Calculated properties

| formula | symmetry | case | functional | remark | cell volume per atom [Å^3/atom] | lab value |
|---|---|---|---|---|---|---|
| ZrTe₂S₆ | C2/m, no. 12 | -3% isotropic strain within the (001) plane | r2SCAN+D3(BJ) | - | 23.2 | - |
| WRhO4 | Cmmm | - | DFT-HSE06 | - | 10.8 | - |
| CaP2S4 | I4/m | - | DFT-r2SCAN | - | 24.1 | - |
| AgGeSb₂ | R-3m, no. 166 | - | r2SCAN+rVV10 | - | 25.6 | - |
| LaCu₂BiO₂Te₂ | Cm, no. 8 | - | DFT-PBEsol | doubtful: it relaxed to a cell whose proportions differ from the given one's by over 8% | 19.3 | - |
| HoIr | Pm-3m | - | vdW-DF3-opt2 | - | 19.3 | volume 19.36 Å³/atom (diffraction) |
| Mn₃FeGe₂F₁₂ | C2, no. 5 | - | SevenNet-l3i5 (machine-learned potential) | - | 14.9 | - |
| rock-salt ZrN | Fm-3m | - | HSE03 | - | 11.9 | volume 11.99 Å³/atom (diffraction) |
| Nb3PoAt7 | P3m1 | - | r2SCAN+rVV10 | - | 34.9 | - |
| SbGaO₂Se | P4mm, no. 99 | - | MS2 | - | 16.4 | - |
| Sn₂GeTe₃ | Pnma, no. 62 | - | DFT-r2SCAN | - | 32.4 | - |
| PrPt₈P₂ | C2/m, no. 12 | - | DFT-r2SCAN | - | 16.4 | - |